r2SCAN+rVV10 run on BiSnInLa (Pmmm) finished: K_0 = 58 GPa
DFT-r2SCAN run on Pr(HCO₂)₃ (R3m) finished: electric field gradient V_zz at H = 2.40 ×10²¹ V/m², hydrogen electric field gradient (EFG) asymmetry parameter = 0.06, magnitude of C_Q(H) = 0.166 MHz, maximum hydrogen nuclear quadrupole resonance (NQR) frequency = 0.127 MHz, electric field gradient V_zz at C = 4.46 ×10²¹ V/m², carbon electric field gradient (EFG) asymmetry parameter = 0.60
DFT-r2SCAN run on amorphous W₀.₆₄Fe₀.₁₈P₀.₁₁N₀.₀₇ (remark: a learned potential made the glass) finished: ρ = 15.344 g/cm3, ⟨CN⟩ = 11.747, mean bond length ⟨d⟩ = 2.737 Å, formation energy relative to the pure elements = 0.191 eV atom⁻¹
DFT-r2SCAN run on CuTi₂Ge (P4/mmm) finished: unit-cell parameter a = 3.939 Å, unit cell dimension c = 3.786 Å, mass density = 6.555 g/cm3, average nearest-neighbour interatomic distance = 2.732 Å
QSGW run on demicheleite-(I) (BiSI), on the r2SCAN+rVV10 structure finished: calculated bandgap energy = 3.00 eV [measured: band gap 1.59 eV]
r2SCAN+rVV10 run on ScSe2 (C2/m) finished: mass density = 4.69 g/cm3, E_hull (compound itself excluded from the hull) = 54 meV atom⁻¹, cohesive energy per atom = 4.79 eV atom⁻¹
DFT-r2SCAN run on CoScLiSb (F4̄3m) finished: E_f = -0.55 eV atom⁻¹
DFT-HSE06 run on BiPb₂SbO₈ (Cmmm) finished: calculated E_g^dir = 1.44 eV, calculated band-gap energy (incl. SOC) = 0.90 eV, calculated smallest same-k valence-to-conduction gap with SOC = 1.40 eV
DFT-r2SCAN run on TcPuB₂ (Pnma) finished: resistivity × MFP, worst axis = 65.9 ×10⁻¹⁶ Ω m²
r2SCAN+rVV10 with HSE06 band edges run on BaZrO₃(100) (Pm3̄m) covered by KCl(100) (Fm3̄m) finished: VBO (KCl − BaZrO₃) = -0.649 eV, CBO (KCl − BaZrO₃) = 1.27 eV
HSE06 + spin-orbit coupling run on Sr3InRhO6 (R-3c), electrons finished: thermoelectric power (TEP) at 300 K with doping of 1e+18 per cubic centimetre = -382 μV/K, thermoelectric power (TEP) at 300 K with doping of 1e+19 per cubic centimetre = -194 μV/K, thermoelectric power (TEP) at 300 K with doping of 1e+20 per cubic centimetre = -59 μV/K
the RPA on the rivals' mixture (on r2SCAN's orbitals) run on HgAg₃ (Pm3̄m) finished: energy relative to the competing phase assemblage in the random-phase approximation = -17 meV atom⁻¹
r2SCAN+rVV10 run on SrCaNi (P21/m) finished: magnitude of C_Q(Ca) = 2.34 MHz, maximum calcium nuclear quadrupole resonance (NQR) frequency = 0.459 MHz, electric field gradient V_zz at Ni = -1.22 ×10²¹ V/m², nickel electric field gradient (EFG) asymmetry parameter = 0.96, magnitude of C_Q(Ni) = 4.77 MHz, maximum nickel nuclear quadrupole resonance (NQR) frequency = 2.73 MHz
r2SCAN+U and HSE06 run on Co₂MgAgF₈ (Amm2) finished: frequency of the strongest IR mode = 453 cm-1, integrated IR intensity (strongest peak) = 684 km/mol, IR intensity summed over all modes = 3193 km/mol, highest longitudinal-optic (LO) polar mode frequency = 567 cm-1
PET-MAD, harmonic, on a structure that the potential relaxed and DFT didn't run on NbBi₃O₅ (P1̄) finished: lowest zone-center optical phonon frequency (MLIP, imaginary shown as negative) = 10 cm-1, maximum phonon frequency at Γ from a machine-learned interatomic potential (no NAC) = 838 cm-1, minimum phonon frequency over cell-doubling q-points with a machine-learned interatomic potential (negative values denote imaginary frequencies) = -12 cm-1, most negative phonon frequency (MLIP, 0 if no imaginary modes) = -12 cm-1, phonon ω_max (MLIP) = 845 cm-1
r2SCAN + spin-orbit coupling run on Cu2O3 (Fdd2), holes (remark: The undoped crystal's own electrons and holes change the coefficient by 10 μV/K or more up to 10¹⁸ per cm³ at 300 K, up to 10²⁰ at 600 K and up to 10²¹ at 900 K, and the second set's often at heavier doping and lower temperature too. Those values, of which some even have their sign reversed, hang on the gap, and on giving electrons and holes the same relaxation time. r2SCAN usually makes a gap too narrow. HSE06 gives these bands a gap of 1.52 eV; The holes are so heavy that they may hop rather than move in bands, which the calculation assumes) finished: peak τ-scaled power factor σS²/τ at 300 K = 21 ×10¹⁰ W/(m K² s), peak τ-scaled power factor σS²/τ at 600 K = 20 ×10¹⁰ W/(m K² s), peak τ-scaled power factor σS²/τ at 900 K = 4.5 ×10¹⁰ W/(m K² s)
v2-sregTM run on MoPt4 (I4/mmm), (110) surface, 3.9 Å film finished: near-Fermi-level density of states (DOS, window half-width ≈ 0.2 eV) = 1.401 states/eV per atom
DFT-r2SCAN run on Al₉Pt₃La₂ (C2/c) finished: calculated bandgap energy = 0.00 eV
r2SCAN+rVV10 run on Tl₂SeO₃ (P3̄) finished: E_f = -0.90 eV atom⁻¹
r2SCAN+rVV10 run on C₁₆H₂₀N₂O₈ (P1̄) finished: energy separation between the two highest valence bands = 0.37 eV
r2SCAN + spin-orbit coupling run on SnTiO₄ (Cmmm), holes in the valence band finished: thermoelectric power (TEP) at 900 K with doping of 1e+18 per cubic centimetre = 711 μV/K, thermoelectric power (TEP) at 900 K with doping of 1e+19 per cubic centimetre = 513 μV/K, thermoelectric power (TEP) at 900 K with doping of 1e+20 per cubic centimetre = 318 μV/K, thermoelectric power (TEP) at 900 K with doping of 1e+21 per cubic centimetre = 143 μV/K
DFT-r2SCAN run on Sn₂InAu₂Si₃ (P3̄m1) finished: mass density = 7.52 g/cm3, E_hull (compound itself excluded from the hull) = 64 meV atom⁻¹, cohesive energy per atom = 3.77 eV atom⁻¹, electronic density of states at the Fermi level N(E_F) = 0.22 per eV per atom
r2SCAN+rVV10 run on C12H8IN3 (P-1) finished: average C Bader charge = -0.07 e, average H Bader charge = 0.08 e, average N Bader charge = -0.25 e, average I Bader charge = 0.87 e
r2SCAN+rVV10 run on Mg₂KRb₂Cl₇ (I4/mmm) finished: shortest Mg–Cl distance = 2.47 Å, shortest Rb–Cl distance = 3.24 Å, shortest K–Cl distance = 3.45 Å